First-principles data

According to r2SCAN+rVV10, Ba<sub>5</sub>As<sub>3</sub>H (P6<sub>3</sub>/mcm) has a net moment of 0.00 μB/atom. According to HSE06, Cs<sub>2</sub>Bi<sub>2</sub>Al<sub>2</sub>O<sub>7</sub> (P-3m1) has a net moment of 0.00 μB/atom. At the r2SCAN level, NbVB (Cmcm) (remark: the magnetic order is undecided) shows a net moment of 0.00 μB/atom. According to r2SCAN, KSnF<sub>3</sub> (potassium trifluorostannate(II)) (Imm2) has a net moment of 0.00 μB/atom. According to optB88-vdW, Zr<sub>2</sub>SnSe<sub>6</sub> (P-31m) has a net moment of 0.00 μB/atom. According to r2SCAN, Ba<sub>2</sub>Cr<sub>3</sub>As<sub>2</sub>O<sub>2</sub> (I4/mmm) has a net moment of 0.00 μB/atom. According to r2SCAN, berlinite (aluminum phosphate) has a net moment of 0.00 μB/atom. According to r2SCAN+rVV10, SrFe<sub>2</sub>As<sub>2</sub> (Sr-122) (I4/mmm) has a net moment of 0.00 μB/atom. According to r2SCAN, Ca<sub>2</sub>YRuO<sub>6</sub> (P1) has a net moment of 0.00 μB/atom. According to r2SCAN, Ba<sub>2</sub>BiInO<sub>6</sub> (Fm-3m) has a net moment of 0.00 μB/atom. At the r2SCAN level, CrRuP4 (P2/m) shows a net moment of 0.00 μB/atom. At the HSEsol level, K4NaAl5Te10 (I-4) shows a net moment of 0.00 μB/atom. At the r2SCAN level, ReGa<sub>3</sub> (Pnma) shows a net moment of 0.00 μB/atom. At the r2SCAN level, KZn2ReN4 (P3, no. 143) shows a net moment of 0.00 μB/atom. At the r2SCAN level, YbBi2O4I (P4/mmm) shows a net moment of 0.00 μB/atom. As measured, YbBi2O4I (P4/mmm) has a saturation moment per atom of 0.225 μB (tetragonal P4/mmm, powder, in a saturating field, 0.4 K, isothermal magnetization up to 70 kOe). At the r2SCAN+rVV10 level, Cs2SO4 (P63mc) shows a net moment of 0.00 μB/atom. At the r2SCAN+rVV10 level, B<sub>2</sub>SeS (P6<sub>3</sub>mc) shows a net moment of 0.00 μB/atom. According to r2SCAN+rVV10, Mg4CdS5 (C2/m) has a net moment of 0.00 μB/atom. According to r2SCAN, AuP (I4/mmm) has a net moment of 0.00 μB/atom. At the r2SCAN+rVV10 level, Tl<sub>2</sub>SeO<sub>4</sub> (thallium selenate) (P-3m1) shows a net moment of 0.00 μB/atom. According to r2SCAN+rVV10, In<sub>7</sub>Si<sub>8</sub>O<sub>16</sub>Se<sub>7</sub> (P-6) has a net moment of 0.00 μB/atom. According to r2SCAN+U, NiMn8Cl18 (P-3m1) has a net moment of 1.41 μB/atom. At the r2SCAN+rVV10 level, Cs<sub>3</sub>Sb<sub>2</sub>I<sub>9</sub> (cesium antimony iodide) (P-3m1) shows a net moment of 0.00 μB/atom. According to PBEsol, Sb<sub>5</sub>Te<sub>4</sub> (C2/m) has a net moment of 0.00 μB/atom.